At the r2SCAN level, farringtonite magnesium orthophosphate (P2_1/c) shows an orientation-averaged linear expansion coefficient α(300 K) of 7.7 ×10⁻⁶ K⁻¹, a mean αL (300–1000 K) of 9.5 ×10⁻⁶ K⁻¹, an αL (full QHA, 300 K) of 7.9 ×10⁻⁶ K⁻¹, an average Gruneisen parameter at room temperature of 0.79, a thermal pressure coefficient at room temperature of 1.7 MPa/K and a zero-point volume expansion of 0.96 % of volume. In the lab, Mg3(PO4)2 (P21/c) shows a linear thermal expansion coefficient of 7.97 10⁻⁶/K (farringtonite, Mg3(PO4)2-I, 293 K, high-temperature powder XRD). At the r2SCAN level, Sc4HfZn5 intermetallic (P4/mmm) shows a density of states at the Fermi level of 0.72 per eV per atom. At the PET-OMat-S (machine-learned potential) level, Pb2CdS2Se (P-3m1) shows a lowest q = 0 optical phonon frequency ν_opt (minus sign if imaginary) of 40.10 cm^-1. According to r²SCAN+rVV10, Al1 Cs1 P2 S3 Se4 (C2) has an E above hull of 5 meV atom⁻¹, an energy of cohesion of 3.53 eV/atom and a volumetric mass density of 3.56 g/cc. According to r²SCAN+rVV10 and r²SCAN, GeI2 (R-3m) has an electron polaron coupling constant α of 1.82, an electron-polaron binding energy Eb of 32 meV, a m*_pol (electron) of 0.48 m0, a Frohlich coupling strength for holes of 3.42, a hole-polaron binding energy Eb of 64 meV and a mean longitudinal optical phonon energy of 18 meV. At the r²SCAN+rVV10 level, C14H12Br2O6Zn (C2/c) shows a NN H–O separation of 0.98 angstrom, a NN H–C separation of 1.08 angstrom, a NN C–O separation of 1.25 angstrom, a nearest-neighbour C–C distance of 1.38 angstrom, a NN C–Br separation of 1.90 angstrom and a NN Zn–O separation of 1.98 angstrom. At the r²SCAN+U level, the thallium uranium oxide TlUO3 (Pm-3m) shows a NN U–O separation of 2.17 angstrom and a NN Tl–O separation of 3.06 angstrom. At the r²SCAN + spin-orbit coupling level, CrBr3 (R-3) shows an anisotropy constant K of 0.11 MJ/m³, an anisotropy energy E_ani of 0.071 meV per magnetic atom, a μ₀H_K of 0.82 T, a magnetic hardness parameter κ of 1.12, an upper bound on (BH)_max of 21 kJ/m³ and a μ₀M_spin of 0.33 T. Experimentally, it has a magnetic anisotropy constant of 0.094 MJ/m³ (hexagonal, 1.5 K, K1, microwave measurement) and a saturation magnetisation of 0.339 T (0 K). According to r2SCAN, Ba3Rh4Zn2 intermetallic (C2/m) has an electron occupation of the 5p subshell per barium atom of 6.0, a normalized first moment of the occupied Ba 5p projected density of states about EF of -13.52 eV, an electron occupation of the 4d subshell per rhodium atom of 8.8, a normalized first moment of the occupied Rh 4d projected density of states about EF of -1.83 eV, an electron occupation of the 3d subshell per zinc atom of 10 and a normalized first moment of the occupied Zn 3d projected density of states about EF of -7.08 eV. At the r2SCAN level, the sodium barium bismuth oxide NaBa3BiO6 (R-3c) shows an E above hull of 0.0 meV atom⁻¹, an energy of cohesion of 4.70 eV/atom, a volumetric mass density of 6.45 g/cc and a ΔHf (incl. SOC) of -2.251 eV/atom. According to r2SCAN, Mg2PdAl intermetallic (P6_3/mmc) has a density of states N(E) averaged over approximately EF ± 0.2 eV of 0.303 states/eV per atom. At the perturbation theory (r²SCAN) level, HgCd3Se8 (R-3) (temperature: 600, bands: hse06, carriers: electrons, doping: 19) shows an ε∞ used in AMSET of 10.4.